When orthorhombic ZnSO₄ (anhydrous zinc sulfate) (space group Cmcm) is calculated with r²SCAN, the ΔHf is -1.57 eV per atom. In experiments on ZnSO4 (Pnma), the formation enthalpy is -983 kJ/mol (powder, standard thermochemical table).

We ran r²SCAN on Sr3Zn2Ga9 (space group Immm) and found that its real part ε1 of the complex permittivity for 633 nm light is -2.5 and its optical dielectric constant (imaginary part, 633 nm) is 29.

We ran r²SCAN+rVV10 on monoclinic TlThSe₂Cl (space group P2₁/m) and found that its energy above the convex hull is 59 meV atom⁻¹, its atomization energy per atom is 4.75 eV per atom, its volumetric mass density is 6.33 g/cm^3 and its SOC-corrected formation energy is -1.633 eV per atom.

We ran r²SCAN on rhombohedral Sc₆InYN₈ (space group R3m) and found that its effective mass of electrons is 0.35 m0.